Calculated properties

formula & space group & system & theory & remark & volume [Å³ per atom] & expt. \\
\hline
InTi$_3$N$_3$ (indium titanium nitride) & P4/nmm & - & r2SCAN & - & 12.2 & - \\
LiSnBr$_3$ (lithium tin bromide) & P2$_1$/m & - & CHGNet 0.3.0 (machine-learned potential) & - & 33.0 & - \\
GdPd$_2$Si$_2$ (gadolinium palladium silicide) & I4/mmm & uniaxial [001] strain of -3% & HSE03 & - & 17.1 & - \\
Sc$_2$AsTe & R3m & - & PBEsol & - & 22.1 & - \\
Zn-Ga-Al compound ZnGaAl & I4mm & - & r2SCAN & - & 15.9 & - \\
Mg-Sr compound Mg$_2$Sr & I4$_1$/amd & - & PBEsol & - & 30.5 & Mg2Sr (P63/mmc): volume = 31.40 Å³/atom (diffraction) \\
MgCd2WO6 & R3 & at 7.5 GPa & OFR2 & - & 11.1 & - \\
La-Mg-Pd compound LaMg$_5$Pd$_2$ & Immm & - & r2SCAN & - & 22.1 & - \\
SrAu2In2 & Pnma & - & r2SCAN & - & 24.8 & volume = 24.10 Å³/atom (273 K, diffraction) \\
CsNaOsO4 & I-4 & - & PBEsol & - & 23.0 & - \\
Ga$_4$SnSb$_2$Te & I$\bar{4}$ & - & r2SCAN & - & 29.4 & - \\
LiNbTeO$_6$ & R3 & - & r2SCAN & - & 11.3 & - \\
Sc-Mn-Ga compound Sc$_2$MnGa$_5$ & I4/mmm & - & r2SCAN & - & 16.9 & - \\
BaTa2F11 & Ibam & - & r2SCAN & - & 16.9 & - \\
SrAu$_2$P$_4$ (strontium gold phosphide) & Fddd & - & r2SCAN & - & 22.3 & - \\
AlIn$_2$GaS$_2$Se$_4$ & P1 & - & r2SCAN & - & 26.6 & - \\
Ba-Pd-Ni-Al compound BaPdNiAl$_5$ & Imm2 & - & r2SCAN & - & 19.1 & - \\
Pb$_2$Ti$_4$O$_9$F$_2$ & C2/m & - & r2SCAN & - & 12.4 & - \\
Nb-Ru-Rh-Cu compound NbRuRhCu & Pmmm & - & MACE-MPA-0 (machine-learned potential) & - & 14.3 & - \\
Fe-Al-Sn compound Fe$_3$Al$_2$Sn & P$\bar{3}$m1 & - & PET-OMat-S (machine-learned potential) & - & 13.0 & - \\
Ti-Cu compound Ti$_3$Cu$_4$ & I4/mmm & uniaxial [001] strain of -0.5% & HISS & - & 13.8 & unstrained Ti3Cu4 (I4/mmm): volume = 13.86 Å³/atom (diffraction) \\
fluorine (F) & P6$_3$/m & - & rVV10 & doubtful: two programs disagree under rVV10 & 16.0 & - \\
SnClF$_3$ & Cmcm & at a pressure of 4 GPa & rVV10 & - & 16.2 & - \\
Be$_3$HgMg$_2$Te$_6$ (beryllium mercury magnesium telluride) & Cm & - & HSE06 & - & 28.0 & - \\
CaMnSe$_2$ (calcium manganese selenide) & R$\bar{3}$m & - & r²SCAN+rVV10 & - & 22.7 & - \\
C$_8$H$_7$NTe$_2$ & P2$_1$ & - & rVV10 & - & 13.0 & - \\
MgSn$_2$S$_3$ (magnesium tin sulfide) & Immm & - & PET-OMAD-S (machine-learned potential) & - & 21.8 & - \\
La11Pd4Al9 & Cmmm & - & r2SCAN & - & 25.9 & - \\
TaPd & P4/nmm & -0.8% uniaxial strain along [100] & HSE06 & - & 16.3 & - \\
Cs3Mn2I8 & R-3m & - & r²SCAN+U+rVV10 & - & 46.0 & - \\
Na$_2$TcBr$_6$ (sodium technetium bromide) & P2$_1$/c & - & r²SCAN+rVV10 & - & 27.1 & - \\
Pd-Pt-Cu compound Pd$_5$PtCu$_2$ & Pbam & - & r2SCAN & - & 14.2 & - \\